vacancy-ordered double perovskite cesium tellurium chloride [Fm-3m, cubic] / GGA-PBEsol / lowest q = 0 optical phonon frequency ν_opt (minus sign if imaginary): 43.91 1/cm
Rb2WNF5 [Cm] / r²SCAN / calculated band-gap energy: 3.43 eV
CdZnTe2 [P-4m2] / GGA-PBEsol / incompressibility: 46 GPa
SrGd2B2N4 [Immm, orthorhombic] / PBEsol, at 300 K with vibrations / V(300 K) from PBEsol including phonons: 12.89 Å3/atom
YSc2In2N5 [Immm, orthorhombic], -1% biaxial strain in the (100) plane / GGA-PBEsol / unit-cell parameter a: 3.306 angstrom / cell length b: 4.627 angstrom / lattice constant c: 15.99 angstrom / crystal density: 6.498 g cm⁻³ / mean NN distance: 2.270 angstrom / shortest bond length from N to its first coordination sphere: 2.236 angstrom
RhBe3 [P63/mmc, hexagonal] / GGA-PBEsol / net magnetic moment μ: 0.00 μB/atom
FeBrF2 [P4/nmm] / r²SCAN / magnetization μ_0M (r2SCAN): 0.00 T
indium(I) chloride [Cmcm, orthorhombic] / r²SCAN / effective mass of electrons: 0.29 m_e
CoFe2S4 [Pban, orthorhombic] / r²SCAN / crystal density: 3.37 g cm⁻³ / energy relative to competing phases: 73 meV atom⁻¹ / cohesive energy (E_coh): 4.17 eV per atom
La4B2Cl5 [Immm, orthorhombic], no spin / r²SCAN / crystal density: 4.24 g cm⁻³ / cohesive energy (E_coh): 4.98 eV per atom / D(E_F): 0.27 per eV per atom
RhZnPb [Pnma, orthorhombic] / r²SCAN / incompressibility: 113 GPa
cinnabar-type mercury telluride / r2SCAN+rVV10 / crystal density: 8.84 g cm⁻³ / energy relative to competing phases: 9 meV atom⁻¹ / cohesive energy (E_coh): 1.78 eV per atom [measured: HgTe (F-43m): cohesive energy = 71.7 kcal/mol, or 1.55 eV per atom; HgTe (coloradoite, F-43m): density = 8.04 g/cm³ (average value)]
Ba2HfSe4 [I4/mmm] / r2SCAN+rVV10 / atomic volume: 30.8 Å3/atom
antimony arsenide [P63mc, hexagonal] / r²SCAN / optical dielectric constant calculated with r2SCAN: 8.66 [measured: SbAs (alloy, R3m): electronic permittivity = 41.6 (Drude fit to room-temperature infrared reflectivity)]
CdCuP [P63/mmc, hexagonal] / GGA-PBEsol / crystal density: 6.937 g cm⁻³ / mean NN distance: 2.480 angstrom / unit-cell parameter a: 3.904 angstrom / lattice constant c: 7.507 angstrom / mean Cd-site bond distance (CN = 12): 2.933 angstrom
Ba3P4 [Fdd2, orthorhombic] / r2SCAN+rVV10 / heat of formation: -1.19 eV per atom
cubic Laves phase ScNi2 / r²SCAN / net magnetic moment μ: 0.00 μB/atom
calcium perrhenate [I-4, tetragonal] / r²SCAN / electronic part of the relative permittivity (ε_el): 3.11 / frequency of the softest optical mode at the Brillouin-zone center: 80 1/cm / highest zone-centre vibrational frequency including the LO shift: 994 1/cm
Zr4Cu7Ga4 [P-43m, cubic] / r²SCAN / heat of formation: -0.35 eV per atom
SrFI [P4/nmm], on the lattice of BaFI / HSE / calculated band-gap energy: 5.18 eV
Cd5S4Br2 [P-4m2, tetragonal] / r²SCAN / effective mass of electrons: 0.23 m_e
Bi2O2Se [I4/mmm], Ti substituting for Bi, 1 in 10 / GGA-PBE / unit-cell parameter a: 3.905 angstrom / lattice constant c: 12.32 angstrom / mean distance between the dopant and its 4 nearest neighbours: 1.976 angstrom / per-atom volume change ΔV/V_0: -1.798 %
ordered Zn0.5Cd0.5O [P4/mmm, tetragonal] / GGA-PBEsol / atomic volume: 11.6 Å3/atom
rock-salt magnesium oxide / LDA (remark: without LO-TO splitting) / ω_max(Γ): 409 1/cm [measured: highest zone-centre phonon = 396.5 cm⁻¹ (rocksalt, single crystal, 295 K, infrared reflectance)]